formula, symmetry, case, method, remark, theoretical bandgap [eV], experiment
Cu2O, "Cmcm, No. 63", -, PBEsol+D3, -, 0.5, Cu2O (Pn-3m): band gap 2.2 eV (direct)
ZnSc2N, "Cmcm, No. 63", "(110) slab, 9.3 Å slab", r2SCAN meta-GGA, -, 0.0, -
C14H17N3O4, "P-1, No. 2", -, r2SCAN+rVV10, -, 2.3, -
L12 AlFe3, -, -, HSE03, -, 0.0, "AlFe3 (Fm-3m): band gap 0 eV (metallic, no gap)"
Ba2Cu2S3, C2/m, -, HSE06 hybrid DFT, -, 1.5, -
KSeO4, "P-1, No. 2", -, HSE06 hybrid DFT, -, 5.7, -
Y4GaSeS2, P2/m, -, r2SCAN meta-GGA, -, 0.0, -
NaCaAs, P-62m, -, G0W0 with spin-orbit coupling, -, 2.0, -
Bi2CuAgO4, P-6m2, -, B3PW91, -, 2.0, -
PaCrSiO6, "P-31c, No. 163", -, HSE06 hybrid DFT, -, 3.9, -
OsNaH2Cl8, "C2/m, No. 12", -, HSE06 hybrid DFT, -, 2.0, -
AlAuSe2, "I-42d, No. 122", -, r2SCAN meta-GGA, -, 0.6, -
Be2Cd2SeTe3, Fmm2, -, DFT (PBEsol), -, 1.3, -
Ga2TeSe, P63mc, -, rev-vdW-DF2, -, 0.3, "GaTe0.5Se0.5 (alloy, monoclinic, C2/m): band gap 1.8 eV (nanostructure, photoluminescence)"
Au3Mg5, "I4/mcm, No. 140", "(101) slab, 11.9 Å slab", DFT (PBEsol), -, 0.0, -
Sn4Cu2Ni, "R-3m, No. 166", "(10-11) slab, 10.8 Å slab", HSE06 hybrid DFT, -, 0.0, -
Hf3NbCN3, Amm2, "-1.5% biaxial strain in the (001) plane, other dimensions held", MS-PBEl, -, 0.0, -
AuCs6I2Br3, "C2/m, No. 12", -, HSE06 hybrid DFT, -, 4.0, -
Fr8Te3, "Pm-3m, No. 221", -, HSE06 hybrid DFT, -, 0.2, -
ZrCaN2, "I4_1/amd, No. 141", -, HSEsol, -, 0.8, -
GaAl3As3Sb, P3m1, -2.4% biaxial strain in the (0001) plane, B1WC, -, 1.1, -
PaHo3K3S8, "R-3m, No. 166", -, HSE06 hybrid DFT, 4f levels left out, 1.9, -
AlCu2, "Cmc2_1, No. 36", -, r2SCAN-L, -, 0.0, -
RuLa, "Pm-3m, No. 221", -, PBEsol+DMFT, -, 0.0, -
Zr3GeO8, "P-43m, No. 215", -, mBJ, -, 5.1, -
Fe2TiZrH2, "C2/m, No. 12", -, AM05, -, 0.0, -